{"formula": "SnIn2Cu3", "sg": "Amm2", "xc": "DFT-PBEsol", "volume [Å³ per atom]": 17.6}
{"formula": "Sc4AsTe3Se", "sg": "Cm", "xc": "hybrid DFT (HSE06)", "volume [Å³ per atom]": 25.5}
{"formula": "β-indium(II) selenide", "sg": "P63/mmc", "xc": "HSE06+D3", "volume [Å³ per atom]": 28.3}
{"formula": "Cu3YSe3", "sg": "R-3", "xc": "hybrid DFT (HSE06)", "volume [Å³ per atom]": 20.1}
{"formula": "Li2HgSnS2Te2", "sg": "P1", "xc": "DFT-PBEsol", "volume [Å³ per atom]": 27.1}
{"formula": "K2S2O6", "sg": "P321", "xc": "r2SCAN+rVV10", "volume [Å³ per atom]": 16.6, "experimental value": "volume = 17.40 Å³/atom (diffraction)"}
{"formula": "Zn2GeTe4", "sg": "I-4", "xc": "hybrid DFT (HSE06)", "volume [Å³ per atom]": 30.4}
{"formula": "MnBe2Al4", "sg": "Cmcm", "xc": "DFT (r2SCAN)", "volume [Å³ per atom]": 13.4}
{"formula": "SnBaLi2S4", "sg": "I-42m", "xc": "DFT (r2SCAN)", "volume [Å³ per atom]": 24.0}
{"formula": "Pd4Ag3", "sg": "Immm", "xc": "DFT (r2SCAN)", "volume [Å³ per atom]": 15.9}
{"formula": "CaCu2P2", "sg": "I4/mmm", "xc": "DFT (r2SCAN)", "volume [Å³ per atom]": 15.5}
{"formula": "MoRu5Si4", "sg": "P4/mmm", "xc": "BEEF-vdW", "volume [Å³ per atom]": 13.1}